According to r2SCAN+rVV10, beryllium oxide (10-10) covered by Bi4Se3(0001) has a minimum distance across the interface d_min of 3.13 Å and an interface dipole of 0.135 eV. At the r2SCAN meta-GGA level, the (10-1) surface of monoclinic Nb6C5 (C2/m) (ending in Nb over Nb4C5) shows an isotropic surface stress f (tensile positive) of 3.6 N/m. According to r2SCANh, Li2B4O7 (I41cd) has a C33 of 44.3 GPa, a C44 of 58.5 GPa and a C66 of 59.0 GPa. In the lab, it shows a C33 of 55.4 GPa (tetragonal), a C44 of 57.3 GPa (tetragonal) and a C66 of 47.4 GPa. At the PBEsol+DMFT level, Sc6IrCo5 (Cmmm) shows a largest local d moment surviving at long times in the paramagnet of 0.277 Bohr magnetons, a largest instantaneous d-electron local moment of 1.442 Bohr magnetons and an effective mass enhancement of 1.528. According to r2SCAN meta-GGA, LaMnFeSi2 (I-4m2) has a C11 of 168 GPa, a C12 of 40.8 GPa, a C13 of 61.2 GPa, a C33 of 165 GPa, a C44 of 91.0 GPa and a C66 of 76.1 GPa. According to r2SCAN+rVV10, the (2 1 1) surface plane of La4As3 (I-43d) (top layer La, then As) has a work function Φ of 1.88 eV. At the r2SCAN meta-GGA level, Pd14ZnAs (Amm2) shows a closest Pd–As contact distance of 2.54 Å, a closest Pd–Zn contact distance of 2.57 Å and a first-neighbor distance r(Pd–Pd) of 2.68 Å. According to PET-OMat-S (machine-learned potential), Li2MgZnN2 (R3m) has a lowest zone-center optical phonon frequency (negative if imaginary) of 193.2 cm^-1, an average κ_L at 300 K of 6.876 W/m-K, a phonon thermal conductivity perpendicular to the c-axis at 300 K of 6.668 W/m-K, a lattice thermal conductivity κ_L along c at 300 K of 7.291 W/m-K and an average κ_L at 300 K (isotopically pure) of 7.043 W/m-K. According to r2SCAN meta-GGA, La3Co (P63/mcm) has a V/N of 31.9 Å^3/atom. According to HSE06 hybrid DFT, LiTlPaS3 (Cmcm) has a calculated band gap of 2.31 eV. At the r2SCAN meta-GGA level, Ag2HgSnS2TeSe (P1) shows a formation energy per atom of -0.27 eV atom⁻¹. At the r2SCAN meta-GGA level, K3Ag3Sb2 (R-3m) shows a calculated widest band gap in the vicinity of the Fermi level of 1.465 eV and a calculated E_gap (HOMO-LUMO) of 1.465 eV. According to r2SCAN meta-GGA, NbRh2Pt (P4/mmm) has an unscreened plasma energy of the conduction electrons of 4.85 eV, a lowest principal unscreened plasma frequency of 4.71 eV, a lowest volume plasmon energy E_p of 9.46 eV, a percentage of solar radiation absorbed by an opaque slab of 37 %, a T_vis of a 10 nm film of 9 % and a bandwidth of hyperbolic dispersion of 0.00 eV. At the r2SCAN meta-GGA level, Mg2HgZnS4 (I-42m) (at 300 K) shows a κ_L ∥ a (within one 100 nm grain) of 2.8 W/m-K, a κ_L along b in a single 100 nm grain of 2.8 W/m-K and an intragrain lattice thermal conductivity along c for a grain size of 100 nm of 1.4 W/m-K. At the r2SCAN+rVV10 with HSE06 band edges level, Eu on the Mg site in MgSnAsP (I212121) shows a number of unpaired spins in charge state +1 of 6 and a number of unpaired spins in charge state 0 of 7. According to r2SCAN meta-GGA, Ta3Ru2 (P4/mmm) has a Curie temperature of 161 K, a MFA critical temperature T_c of 236 K, an asymptotic Curie temperature of 236 K and a spin wave (SW) bandwidth W_SW of 283 meV. According to HSE06 hybrid DFT, TiNbGaAl (Pmmm) (-1% biaxial strain in the (100) plane) has a lowest zone-center optical phonon frequency (negative if imaginary) of 167.0 cm^-1. According to PBE0, a vacancy–N defect pair (V_Zn–N_O) in InGaZnO4 (P2/m) (an ordered alloy) (remark: N_O–v_Zn(-3) can rearrange into a lower defect; N_O–v_Zn can rearrange into a lower defect; at or just beyond a band edge in HSE06) has a (2-/3-) thermodynamic transition level above the valence band edge of 3.64 eV and a (2-/3-) thermodynamic transition level below the conduction band edge of 0.04 eV. According to r2SCAN meta-GGA, PdAg3Au8 (P-1) has a plasma frequency of 7.24 eV, a v_F,rms of 11.5 ×10⁵ m/s, a figure of merit ρ_0λ of 11.1 ×10⁻¹⁶ Ω m², an ω_p,min of 6.44 eV, a maximum plasma frequency of 7.91 eV and an electrical resistivity times electron mean free path (ρ·λ) for transport along the best axis of 9.54 ×10⁻¹⁶ Ω m². At the HSE06 hybrid DFT level, Au4Al3 (I4/mmm) shows a density of states N(E) averaged over approximately E_F ± 0.2 eV of 0.115 states/eV per atom. At the SevenNet-l3i5 (machine-learned potential) level, Ba2CaRuSe6 (I4/m) shows a K_0 of 42 GPa. At the r2SCAN meta-GGA level, CuAg2In4 (C2/m) shows an unscreened plasma energy of the conduction electrons of 7.31 eV, a lowest principal unscreened plasma frequency of 6.41 eV, a lowest volume plasmon energy E_p of 10.56 eV, a plasmonic FOM (−Re ε/Im ε) at 633 nm of 1.3, a percentage of solar radiation absorbed by an opaque slab of 18 % and a T_vis of a 10 nm film of 19 %. According to r2SCAN+U, Ac3FeO6 (Cmc21) has a saturation magnetic polarisation J_s of 0.33 T. According to r2SCAN shifted to the HSE06 gap, orthorhombic ZnSb (Pbca) has a calculated offset of the absorption onset above the band gap of 0.43 eV, a threshold energy for direct absorption of 10 per micrometer of 1.63 eV, an optical absorption coefficient for vertical transitions at a wavelength of 589 nm of 37 per μm and an ideal solar cell efficiency for a 0.5 μm thick absorber with direct absorption only of 14.9 %.